First-principles data

Compound  Space group  Case  Method  Remark  Result  expt.
BaPb2S3  I4/mmm, No. 139  -  HSE06  -  formation energy -1.13 eV per atom  -
Na2ThP2  P-3m1  -  r²SCAN  -  density 4.59 g/cm³; energy above competing phases -38 meV/atom; cohesive energy 4.02 eV/atom  -
Cl6Co2Tl  P-31m, No. 162  -  r2SCAN+U  -  largest atomic moment 2.66 μB; magnetisation 0.29 T; size of the spin polarisation at Fermi level 8 %; lead of parallel spins over the best other order 9 meV per magnetic atom  -
AuBaRa  R3m, No. 160  -  anisotropic Eliashberg theory in PBEsol  -  superconducting temperature by anisotropic Eliashberg theory 0.0 K  -
ReS2Se2Sn  P3m1, No. 156  -  PET-OMat-S (machine-learned potential)  doubtful: it includes the strain energy of another functional's geometry  formation energy -0.06 eV per atom  -
LiSbS2  Fdd2  -  r²SCAN  -  density 3.81 g/cm³; cohesive energy 3.27 eV/atom  -
rocksalt vanadium(IV) carbide  -  +2% (001) biaxial strain, out-of-plane dimension fixed  GGA-PBEsol  -  lowest optical phonon at the zone centre (negative if imaginary) 508.2 cm⁻¹  -
La2ZnO4  Cmce  -  r²SCAN  -  volume 14.0 Å³ per atom  -
HSeY  P-6m2, No. 187  uniaxial strain ε = +0.8% along [11-20]  MACE-MPA-0+D3(BJ) (machine-learned potential)  -  volume 16.5 Å³ per atom  -
CsF6FePd  Pmmm, No. 47  -  r2SCAN+U  -  largest atomic moment 4.02 μB; magnetisation 0.00 T; lead of parallel spins over the best other order -83 meV per magnetic atom  -
bismuth scandium oxide  Pnma, No. 62  temperature: 300  Boltzmann equation in r2SCAN  -  mean lattice thermal conductivity at 300 K by the Boltzmann equation in r2SCAN 2.74 W/(m K)  -
O3PbTl4  R3m, No. 160  -  r²SCAN  -  formation energy -0.73 eV per atom  -
cubic dimagnesium stannide  -  -  revPBE  -  volume 27.1 Å³ per atom  volume = 25.80 Å³/atom (diffraction)
Al2GaP3  I-4m2, No. 119  +1.6% strain along the [001] axis, no transverse cell relaxation  r2SCAN+D3(BJ)  -  mean electron effective mass 0.34 electron masses  -
alpha-titanium  -  -2.4% biaxial strain parallel to (0001)  LDA  -  density of states within about 0.2 eV of the Fermi level 1.114 states/eV per atom; mean Fermi velocity 2.475 10⁵ m/s; Drude plasma energy (mean over directions) 3.838 eV; Drude plasma energy (in the basal plane) 3.678 eV; Drude plasma energy (along c) 4.138 eV; resistivity times mean free path, ρλ (mean over directions) 11.36 10⁻¹⁶ Ω m²  unstrained Ti (P63/mmc): plasma energy = 2.52 eV (Drude fit by eye to infrared optical constants)
BaMo3Te3  P63/m, No. 176  -  r²SCAN  -  density 7.22 g/cm³; energy above competing phases 70 meV/atom; cohesive energy 4.40 eV/atom  -